triclinic Na₅Mn₂AlF₁₂ (P1̄) by r2SCAN+U, with HSE06's ε∞ => total (electronic + ionic) dielectric constant 9.8
monoclinic ZnIn₂TeS₃ (P2/m) by r2SCAN+rVV10 => layer thickness d (between outermost atomic centres) 10.24 Å, repeat distance per layer in the bulk 12.94 Å, nearest atom-pair distance across the interlayer gap 3.95 Å
monoclinic Yb₂Si₂O₇ (C2/m) by r²SCAN => per-atom electron population of the occupied Yb(5d) states 1.1, barycentre of the filled part of the Yb 5d band referenced to the valence band edge E_v -3.13 eV, per-atom electron population of the occupied Yb(4f) states 13, barycentre of the filled part of the Yb 4f band referenced to the valence band edge E_v -1.23 eV, per-atom electron population of the occupied Si(3p) states 0.9, barycentre of the filled part of the Si 3p band referenced to the valence band edge E_v -4.34 eV
tetragonal La₂Cu₄AuGe₃ (P4̄m2) by r²SCAN (remark: metallic, and in good metals electrons carry most of the heat) => bulk/shear modulus ratio 2.66, longitudinal sound velocity 4.26 km/s, speed of sound (transverse waves) 2.13 km/s, Debye velocity 2.39 km/s, Debye temperature 269 K, minimal lattice thermal conductivity (k_min) 0.68 W/(m K)
orthorhombic TiPdPt (Pnma) by r²SCAN => average QTAIM charge of Ti 1.59 e, average QTAIM charge of Pd -0.54 e, average QTAIM charge of Pt -1.05 e
cubic Ti₆AuIn (Pm3̄) by GGA-PBEsol => bulk elastic modulus 134 GPa
tetragonal SrMg₂V₂O₈ (I4₁cd) by r²SCAN => wavenumber of the highest-lying longitudinal polar phonon 948 cm^-1
orthorhombic Sc₂V₃Ge₄ (Pnma) by r²SCAN => per-atom electron population of the occupied Sc(3d) states 2.0, mean energy of the filled scandium 3d states measured from the Fermi level -2.12 eV, per-atom electron population of the occupied V(3d) states 4.0, mean energy of the filled vanadium 3d states measured from the Fermi level -1.67 eV, per-atom electron population of the occupied Ge(4s) states 1.4, mean energy of the filled germanium 4s states measured from the Fermi level -9.21 eV
rhombohedral TlIO₃ (R3m) by r²SCAN => zz component of the Tl electric-field-gradient tensor in its principal axis system -0.44 ×10²¹ V/m², EFG asymmetry parameter η at the Tl site 0.00, zz component of the I electric-field-gradient tensor in its principal axis system -53.2 ×10²¹ V/m², EFG asymmetry parameter η at the I site 0.00, modulus of the iodine nuclear quadrupole coupling e²Qq/h 885 MHz, highest nuclear quadrupole resonance frequency of iodine 266 MHz
monoclinic SrCa₅S₆ (C2/m) by r²SCAN => phonon contribution to the Helmholtz free energy (T = 50 K) 36 meV per atom, phonon contribution to the Helmholtz free energy (T = 100 K) 33 meV per atom, phonon contribution to the Helmholtz free energy (T = 200 K) 19 meV per atom, phonon contribution to the Helmholtz free energy (T = 298 K) -7 meV per atom, phonon contribution to the Helmholtz free energy (T = 600 K) -126 meV per atom, phonon contribution to the Helmholtz free energy (T = 1000 K) -344 meV per atom
Zn3TeO6 (R3) by r²SCAN (remark: signs depend on the cell's orientation) => second-harmonic generation coefficient d11 -1.96 pm/V, second-harmonic generation coefficient d33 1.04 pm/V, second-harmonic generation coefficient d31 0.79 pm/V, second-harmonic generation coefficient d22 -0.28 pm/V
rhombohedral GaSi₄C₄N (R3m), temperature: 300 by Boltzmann equation in PET-MAD, on a structure that the potential relaxed and DFT didn't => average κ_L at 300 K (MLIP, BTE) 158.43 W/(m K), lattice thermal conductivity (LTC) along the highest-LTC direction, MLFF-based BTE, 300 K 199.40 W/(m K), lowest directional lattice thermal conductivity at 300 K from the Boltzmann transport equation with a machine-learning interatomic potential 76.47 W/(m K), lattice thermal conductivity anisotropy ratio κ_max/κ_min at 300 K (BTE, machine-learned potential) 2.61, directionally averaged lattice thermal conductivity κ_L of the isotopically pure crystal at 300 K from the phonon BTE with an ML potential 174.18 W/(m K), average phonon broadening relative to mode frequency at 300 K from the BTE with a machine-learning force field 0.20 %
Pt2CuIn (I4/mmm) by PET-OMat-S (machine-learned potential) => single-crystal elastic constant C44 60.78 GPa, ν (Hill average) 0.352, longitudinal wave velocity of the polycrystalline aggregate 4.020 km/s, v_t (polycrystal) 1.922 km/s, Debye temperature from elastic constants 256.3 K
film of hexagonal tungsten disulfide (0001) on tetragonal platinum(II) sulfide (112) by r2SCAN+rVV10 => work of interfacial separation 0.38 J/m^2, shortest interatomic distance across the interface 3.09 Å, interface dipole potential step ΔV -0.20 eV
monoclinic K₂C₄O₂S₂·2H₂O (P2₁/c) by r2SCAN+rVV10 shifted to the HSE06 gap => computed absorption onset relative to the band gap 0.00 eV, direct absorption onset at α = 10 μm⁻¹ 2.06 eV, theoretical maximum power conversion efficiency of a 0.5 μm thick solar cell from direct absorption 22.8 %
triclinic C₄H₆Cl₂N₂OV (P1̄) by r2SCAN+rVV10 shifted to the HSE06 gap => n_∞ 1.70, high-frequency relative permittivity 2.90, n at 589 nm 1.73, double refraction at long wavelengths 0.112, birefringence value (Δn) at λ = 589 nm 0.113, V-number 38
Cu₅₁La₄₉ glass by r²SCAN (remark: a learned potential made the glass) => mass density 6.87 g cm⁻³
Li2PaPuCl8 (P-1) by r2SCAN+rVV10 => net spin moment 0.58 μB per atom
triclinic CsB₉H₁₄ (P1̄), p-type transport by HSE06 + SOC (remark: The holes are so heavy that they may hop rather than move in bands, which the calculation assumes) => S at carrier concentration 1e+18 cm⁻³ and T = 300 K 741 uV/K, S at carrier concentration 1e+19 cm⁻³ and T = 300 K 543 uV/K, S at carrier concentration 1e+20 cm⁻³ and T = 300 K 344 uV/K, S at carrier concentration 1e+21 cm⁻³ and T = 300 K 146 uV/K
hexagonal Li₂O₂ (P6̄2m) by r²SCAN => bulk/shear modulus ratio 1.73, longitudinal sound velocity 7.84 km/s, speed of sound (transverse waves) 4.48 km/s, Debye velocity 4.97 km/s, Debye temperature 739 K, minimal lattice thermal conductivity (k_min) 2.3 W/(m K)
rhombohedral ordered In₀.₈Ga₀.₂P₀.₄Sb₀.₆ (R3m) by SevenNet-l3i5+D3(BJ) (machine-learned potential) => frequency of the lowest Γ-point optical mode (negative values denote imaginary frequencies) 19.82 cm^-1
tetragonal CaCuPdF₆ (P4₂nm) by r2SCAN+U => average QTAIM atomic volume of Ca 11.7 Å³, average QTAIM atomic volume of Cu 9.0 Å³, average QTAIM atomic volume of Pd 15.1 Å³, average QTAIM atomic volume of F 14.4 Å³
tetrataenite (FeNi) by r²SCAN => net spin moment 1.76 μB per atom [observed: Fe0.5Ni0.5 (alloy, Fm-3m): saturation moment per atom = 1.65 μB (magnetisation)]
monoclinic Al₆P₄AsSb (Pm), neutral Vac_As, 48-atom supercell by SCAN+rVV10 => computed largest gap near E_F 0.221 eV, computed E_LUMO − E_HOMO 0.221 eV